[r2SCAN] monoclinic Sc₃Ag₂Ga₄ [C2/m]: V/N = 18.2 A^3/atom
[r2SCAN] OsRuAs4 [P2/m]: V/N = 17.0 A^3/atom
[r2SCAN+rVV10] TiBi4 [P4/mcc]: V/N = 29.2 A^3/atom
[HSE06+D3(BJ)] monoclinic Bi₃SbTe₄S₂ [Pm]: V/N = 29.0 A^3/atom
[PBEsol] rhombohedral Pb₃GeSi₁₀ [R3m]: V/N = 23.8 A^3/atom
[r2SCAN] InSiS3 [P-31m]: V/N = 22.9 A^3/atom
[HSE06+D3] orthorhombic NbMo₇F₄₈ [Immm]: V/N = 18.3 A^3/atom
[r2SCAN] trigonal ordered Ge₀.₇₅Si₀.₂₅O₂ [P3₂21]: V/N = 13.3 A^3/atom
[LDA] triclinic ordered PbHg₂Se₁.₅S₁.₅ [P1]: V/N = 26.9 A^3/atom
[HSE06] triclinic La₁₂In₂₀O₄₇Se [P1]: V/N = 15.1 A^3/atom
[r2SCANh] tetragonal TlAgMgHgS₄ [I-4]: V/N = 24.8 A^3/atom
[r2SCAN] tetragonal ordered LiGa₀.₅Al₀.₅Se₂ [I-4]: V/N = 23.3 A^3/atom
[PBEsol] monoclinic VRh [P2/m]: V/N = 13.2 A^3/atom [measured: VRh (P4/mmm): volume 13.58 Å³/atom (diffraction)]
[r2SCAN] cubic Cs₈Ga₅H₁₅ [Fd-3]: V/N = 23.0 A^3/atom [measured: volume 23.18 Å³/atom (298 K, diffraction)]
[PET-OMAD-S (machine-learned potential)] trigonal ordered Si₀.₂₅Ge₀.₇₅ [P3m1]: V/N = 22.0 A^3/atom
[rev-vdW-DF2] HgTe [F-43m]: V/N = 35.8 A^3/atom [measured: volume 33.85 Å³/atom (diffraction)]
[r2SCAN] hexagonal Zr₃Fe₄Ge₂ [P-62m]: V/N = 16.1 A^3/atom
[r2SCAN] rhombohedral Li₃BaMnN₃ [R-3]: V/N = 12.6 A^3/atom
[HSEsol] tetragonal Rb₂SBr₄ [I4/mmm]: V/N = 36.6 A^3/atom
[r2SCAN] Sc2RhGa3 [Fmmm]: V/N = 17.1 A^3/atom
[PBEsol] orthorhombic NbPdSi [Pnma]: V/N = 14.8 A^3/atom
[LDA] orthorhombic indium(I) bromide [Cmcm], -1.5% (010) biaxial strain: V/N = 28.6 A^3/atom [measured: unstrained InBr (Cmcm): volume 32.67 Å³/atom (diffraction)]
[r2SCAN+SOC] rhombohedral ordered PbS₀.₂₅Se₀.₅Te₀.₂₅ [R3m]: V/N = 39.0 A^3/atom
[HSE06] Ba2Ag4InPb3 [P-4m2]: V/N = 28.5 A^3/atom
[SevenNet-0 (machine-learned potential)] triclinic NbW₅ [P-1]: V/N = 16.5 A^3/atom
[PBEsol] orthorhombic TiW₂NbO₈ [Cmm2]: V/N = 11.0 A^3/atom
[r2SCAN] hexagonal InHf₃N₂ [P6₃/mmc]: V/N = 15.0 A^3/atom
[MACE-MPA-0 (machine-learned potential)] orthorhombic NbVFe [Imma]: V/N = 14.2 A^3/atom
[r2SCAN] orthorhombic Na₂PdSe₂ [Immm]: V/N = 22.3 A^3/atom
[r2SCAN] V4Cr3Ir [P4/mmm]: V/N = 12.9 A^3/atom
[r2SCAN] tetragonal RhCuGa₄ [I4₁/amd]: V/N = 16.3 A^3/atom
[r2SCAN+rVV10] tetragonal Cs₂Yb₆Au₂SnSb₃ [P4mm]: V/N = 31.6 A^3/atom